{"formula": "K2V3O8 fresnoite", "case": "transition: Curie", "expt.": "Curie-Weiss temperature = -17 K (along c, from the ⁵¹V NMR shift, on a single crystal)", "xc": "HSE06 fit to orders", "Curie-Weiss temperature by the fit to orders in HSE06 [K]": -3}
{"formula": "rhombohedral Mg3Mn2O5", "sg": "#166", "case": "transition: Néel", "xc": "HSE06 fit to orders", "Curie-Weiss temperature by the fit to orders in HSE06 [K]": -321}